The element lead (Pb) has an electron affinity of 34 kJ/mol.